DFT results

Q: What does G0W0 with spin-orbit coupling give for rhombohedral La4Ti3O12 (R-3)?
A: The calculated band gap is 4.96 eV.
In experiments on it, the band gap is 3.95 eV (powder, diffuse reflectance onset).

Task: estimate the HSE06+SOC result for free holes in monoclinic LaPdScTe3 (P2_1/m).
Answer: Seebeck coefficient at 300 K (doping 1e+18 per cm³) -6 μV/K, Seebeck coefficient at 300 K (doping 1e+19 per cm³) 4 μV/K, Seebeck coefficient at 300 K (doping 1e+20 per cm³) 45 μV/K and Seebeck coefficient at 300 K (doping 1e+21 per cm³) 0 μV/K

Q: What does HSE06 give for hexagonal HfN (P6_3/mmc)?
A: The density of states within about 0.4 eV of the Fermi level is 0.103 states/eV per atom.

Task: estimate the r²SCAN result for tetragonal Sr3Ga2O6 (I4/mmm).
Answer: mean phonon frequency (Sr) 147 cm-1, mean phonon frequency (Ga) 243 cm-1 and mean phonon frequency (O) 378 cm-1

Task: estimate the N12 result for tetragonal SrMnBi2 (I-4m2) (under an applied pressure of 1.5 GPa).
Answer: volume 26.8 Å³/atom
Experimentally, SrMnBi2 (I4/mmm) at ambient pressure has a volume of 30.32 Å³/atom (diffraction).

Task: estimate the r²SCAN result for rhombohedral ordered Mg0.75Zn0.25O(01-15) surface (R-3m) (terminated by a half-occupied layer of Zn over O).
Answer: empty surface states below conduction bottom 1.21 eV and tensile surface stress averaged over directions 1.4 N/m

Q: What does r²SCAN give for hexagonal MoRhIr6 (P-6m2)?
A: The mean Bader basin volume (Mo) is 11.6 Å³, the mean Bader basin volume (Rh) is 12.8 Å³ and the mean Bader basin volume (Ir) is 15.0 Å³.

Q: What does r2SCAN+SOC give for electron transport in monoclinic Ga2Se2S (Cc)?
A: The highest power factor over relaxation time (300 K) is 1.9 ×10¹⁰ W/(m K² s), the highest power factor over relaxation time (600 K) is 11 ×10¹⁰ W/(m K² s) and the highest power factor over relaxation time (900 K) is 27 ×10¹⁰ W/(m K² s).